{"formula": "CuInVO5", "sg": "P21/c", "xc": "hybrid DFT (HSE06)", "calculated least direct gap [eV]": 3.48}
{"formula": "Cu2ZrTeSeS", "sg": "C2/m", "xc": "hybrid DFT (HSE06)", "calculated least direct gap [eV]": 1.00, "calculated band gap with spin-orbit coupling [eV]": 0.69, "calculated least direct gap with spin-orbit coupling [eV]": 0.95}
{"formula": "Pb2HgCrO6", "sg": "P-1", "xc": "hybrid DFT (HSE06)", "calculated least direct gap [eV]": 2.78, "calculated band gap with spin-orbit coupling [eV]": 2.77, "calculated least direct gap with spin-orbit coupling [eV]": 2.78}
{"formula": "TlScTe2", "sg": "P63/mmc", "xc": "hybrid DFT (HSE06)", "calculated least direct gap [eV]": 1.29, "calculated band gap with spin-orbit coupling [eV]": 0.21, "calculated least direct gap with spin-orbit coupling [eV]": 1.10}
{"formula": "Cs2CaCu2Cl6", "sg": "C2/m", "xc": "hybrid DFT (HSE06)", "calculated least direct gap [eV]": 4.40, "calculated band gap with spin-orbit coupling [eV]": 4.27}
{"formula": "BiBO3", "sg": "P21/c", "xc": "hybrid DFT (HSE06)", "calculated least direct gap [eV]": 4.54, "calculated band gap with spin-orbit coupling [eV]": 3.67}
{"formula": "BaLuGe4N7", "sg": "P63mc", "xc": "hybrid DFT (HSE06)", "calculated least direct gap [eV]": 2.98, "calculated band gap with spin-orbit coupling [eV]": 2.97}
{"formula": "RbNaAgSb", "sg": "P21/m", "xc": "hybrid DFT (HSE06)", "calculated least direct gap [eV]": 1.47, "calculated band gap with spin-orbit coupling [eV]": 0.99, "calculated least direct gap with spin-orbit coupling [eV]": 1.37}
{"formula": "wilhelmkleinite (ZnFe2(AsO4)2(OH)2)", "xc": "hybrid DFT (HSE06)", "calculated least direct gap [eV]": 4.15}
{"formula": "C14H10FNOS", "sg": "P-1", "xc": "hybrid DFT (HSE06)", "calculated least direct gap [eV]": 3.36, "calculated band gap with spin-orbit coupling [eV]": 3.30}
{"formula": "BaMo2O4(PO4)2", "sg": "P21/c", "xc": "GW (G0W0@r²SCAN)", "calculated least direct gap [eV]": 5.65, "quasiparticle weight at valence top": 0.77, "quasiparticle weight at conduction bottom": 0.78, "calculated band gap with spin-orbit coupling [eV]": 5.59, "calculated least direct gap with spin-orbit coupling [eV]": 5.64}
{"formula": "Ag2HgSnSeS3", "sg": "Cm", "xc": "hybrid DFT (HSE06)", "calculated least direct gap [eV]": 0.81, "calculated band gap with spin-orbit coupling [eV]": 0.80, "calculated least direct gap with spin-orbit coupling [eV]": 0.80}
{"formula": "CoTcF6", "sg": "R-3", "xc": "r²SCAN+U", "calculated least direct gap [eV]": 3.48}
{"formula": "C12H8I4N2O2Ru", "sg": "P-1", "xc": "r²SCAN+rVV10", "calculated least direct gap [eV]": 1.83, "calculated band gap with spin-orbit coupling [eV]": 1.70}
{"formula": "C32H16I2N8Sn", "sg": "P-1", "xc": "hybrid DFT (HSE06)", "calculated least direct gap [eV]": 1.42, "calculated band gap with spin-orbit coupling [eV]": 1.40, "calculated least direct gap with spin-orbit coupling [eV]": 1.42}
{"formula": "Sr2MgWO6", "sg": "Fm-3m", "xc": "hybrid DFT (HSE06)", "calculated least direct gap [eV]": 4.41, "calculated band gap with spin-orbit coupling [eV]": 4.31, "calculated least direct gap with spin-orbit coupling [eV]": 4.31, "measured": "Sr2MgWO6 (I4/m): optical gap 3.6 eV (at room temperature, from the onset of optical absorption); Sr2MgWO6 (phase not stated): optical gap 3.6 eV (absorption onset, approximate)"}
{"formula": "Cs2CuI2Br4", "sg": "I4/mmm", "xc": "hybrid DFT (HSE06)", "calculated least direct gap [eV]": 1.58, "calculated band gap with spin-orbit coupling [eV]": 1.36}
{"formula": "Kurrol's salt (NaPO3)", "sg": "P21/c", "xc": "hybrid DFT (HSE06)", "calculated least direct gap [eV]": 7.33, "calculated band gap with spin-orbit coupling [eV]": 7.28}
{"formula": "Be2Si6H11", "sg": "P-1", "xc": "hybrid DFT (HSE06)", "calculated least direct gap [eV]": 3.35}
{"formula": "Ra2HIO6", "sg": "Cm", "xc": "hybrid DFT (HSE06)", "calculated least direct gap [eV]": 4.10, "calculated band gap with spin-orbit coupling [eV]": 4.11, "calculated least direct gap with spin-orbit coupling [eV]": 4.11}
{"formula": "Li6TeO6", "sg": "R-3", "xc": "hybrid DFT (HSE06)", "calculated least direct gap [eV]": 5.26, "calculated band gap with spin-orbit coupling [eV]": 5.05, "calculated least direct gap with spin-orbit coupling [eV]": 5.27}
{"formula": "Ra2SrPoO6", "sg": "R-3", "xc": "hybrid DFT (HSE06)", "calculated least direct gap [eV]": 3.44, "calculated band gap with spin-orbit coupling [eV]": 3.38, "calculated least direct gap with spin-orbit coupling [eV]": 3.48}
{"formula": "TlGaTeS", "sg": "Fmmm", "xc": "hybrid DFT (HSE06)", "calculated least direct gap [eV]": 0.82}
{"formula": "SmPS", "sg": "Pnma", "xc": "hybrid DFT (HSE06)", "remark": "4f levels left out", "calculated least direct gap [eV]": 1.15}